First-principles data

| formula | symmetry | system | theory | remark | result | experiment |
|---|---|---|---|---|---|---|
| WSTe | F-43m | - | PBEsol | without LO-TO splitting | highest zone-center phonon frequency 419 cm⁻¹ | - |
| CaF2-type Ga2Pt | - | at the lattice parameters of PtAl2 | PBEsol | - | mean distance to the nearest neighbour 2.553 Å; mean distance from the Ga site to its 4 nearest neighbours 2.553 Å | - |
| MnCa2SbO6 | P-1 | - | r2SCAN | - | density 5.01 g/cm³; energy above competing phases 4 meV/atom; cohesive energy 5.19 eV/atom | - |
| K3NbSe4 | I-43m | - | HSE06 | - | theoretical least direct gap 2.47 eV | - |
| AlB2-type ScB2 | P6/mmm | +0.8% biaxial strain in the (10-10) plane | PBEsol | - | lowest optical phonon at the zone centre (negative if imaginary) 415.9 cm⁻¹; electron-phonon coupling constant λ 0.309; electrons' mean free path at 300 K 13.18 nm | - |
| β-Ta2N | - | - | r2SCAN | - | density 15.67 g/cm³; energy above competing phases -111 meV/atom; cohesive energy 7.94 eV/atom; states at Fermi level 0.29 per eV per atom | Ta2N (P63/mmc): cohesive energy = 7.98 eV per atom (atomization enthalpy at 298 K, thermochemical cycle); Ta2N (hexagonal L'3, P63/mmc): density = 15.86 g/cm³ (X-ray density) |
| Bi3Gd3O8Cl2 | P4mm | - | PBE | - | formation energy -2.31 eV per atom | - |
| Ga3Zr | I4/mmm | - | r2SCAN | - | shear modulus 82 GPa; Young's modulus 198 GPa | - |
| Ga3BP4 | P-43m | - | PET-OMAD-S (machine-learned potential) | - | formation energy -0.29 eV per atom | - |
| Bi2AgCsS4 | Cmc2_1 | - | HSE06 | - | theoretical band gap 1.54 eV | - |
| LuSeO3F | P2_1/m | - | HSE06 | - | theoretical band gap 5.29 eV | - |
| CaMnP2 | I-42d | - | PBE | - | net magnetic moment 0.75 μB per atom | - |
| PaOF3 | P3 | - | HSE06 | - | theoretical band gap 5.00 eV | - |
| In3CsTe5 | Cm | - | PBE | - | formation energy -0.49 eV per atom | - |
| FeSb2 | Pnnm | ε_biax = -1.5% in the (010) plane | PBEsol | - | energy relative to the unstrained cell 7.804 meV/atom; mean in-plane stress, positive in tension -4.487 GPa | - |
| ordered Mg2Sn0.5Si0.5 | P4/mmm | - | r2SCAN | doubtful: the gap is so narrow that the bands may be crossed or inverted | theoretical band gap 0.12 eV | - |
| CdZnS2 | P-4m2 | -1.2% biaxial strain in the (001) plane | PBEsol | - | lowest optical phonon at the zone centre (negative if imaginary) 65.50 cm⁻¹ | - |
| CaC2-I | - | under uniaxial strain of +1.5% in the [110] direction | PBE0@PBE | - | theoretical band gap 3.40 eV | - |
| Te2O3F2 | Pmn2_1 | - | r2SCAN+D4 | - | net magnetic moment 0.00 μB per atom | - |
| GdScSi | I4/mmm | - | PBE | - | density 5.49 g/cm³; energy above competing phases -9 meV/atom; cohesive energy 4.79 eV/atom; states at Fermi level 0.69 per eV per atom | - |
| ScPd | Pm-3m | wavelength: 633, thickness: 10 | r2SCAN, from the optical spectrum | - | plasma energy of the free electrons 6.77 eV | - |
| CsCl-type AlNi | - | - | PBEsol | - | lattice constant a 2.863 Å; density 6.063 g/cm³; mean distance to the nearest neighbour 2.479 Å; mean distance from Ni to its 8 nearest neighbours 2.479 Å | a = 2.881 Å (diffraction), density = 5.86 g/cm³ |
| NaSbF6 | Fm-3m | 6 GPa | r2SCAN | - | lattice constant a 7.921 Å; density 3.458 g/cm³; mean distance to the nearest neighbour 1.900 Å; shortest distance from F to its first shell of neighbours 1.873 Å; longest distance from F to its first shell of neighbours 1.873 Å; change in volume -12.28 % | NaSbF6 (NaSbF6 type, cubic, Fm-3m) at ambient pressure: a = 8.184 Å |
| Ti7B10N2 | R-3m | - | PBE | - | volume 8.8 Å³ per atom | - |
| LiF | - | under uniaxial strain of +1.5% in the [001] direction | PET-OMAD-S (machine-learned potential) | - | energy relative to the unstrained cell 0.581 meV/atom; uniaxial stress, positive in tension 1.523 GPa | - |
| PdCaH | Cmcm | - | r2SCAN | - | density 5.14 g/cm³; energy above competing phases 108 meV/atom; cohesive energy 3.43 eV/atom; states at Fermi level 0.30 per eV per atom | - |
| SnCrCs2Cl6 | C2/c | - | r2SCAN+U+rVV10 | the magnetic order is undecided | largest atomic moment 3.42 μB; magnetisation 0.15 T; lead of parallel spins over the best other order 0.0 meV per magnetic atom | - |
| SrCaCu4Si4 | P4/mmm | - | r2SCAN, from the optical spectrum | - | plasma energy of the free electrons 5.68 eV | - |
| NaOH | Pnma | - | PBE | - | shear modulus 10 GPa; Young's modulus 25 GPa | - |
| A15 PtTi3 | - | - | PET-OMAD-S (machine-learned potential) | - | volume 15.4 Å³ per atom | volume = 15.91 Å³/atom (diffraction) |
| IrO2 | P4_2/mnm | ε_biax = +1.2% in the (001) plane | MACE-MPA-0 (machine-learned potential) | - | volume 11.3 Å³ per atom | unstrained IrO2 (P42/mnm): volume = 10.68 Å³/atom (diffraction) |
| L12 Al3Hf | Pm-3m | - | PET-OMAD, quasi-harmonic to first order (on a structure that the potential relaxed and DFT didn't) | - | mean linear thermal expansion at 300 K by a learned potential 22.6 10⁻⁶/K; mean Grüneisen parameter at 300 K by a learned potential 2.72; thermal expansion along a at 300 K by a learned potential 22.6 10⁻⁶/K; thermal expansion along b at 300 K by a learned potential 22.6 10⁻⁶/K; thermal expansion along c at 300 K by a learned potential 22.6 10⁻⁶/K | - |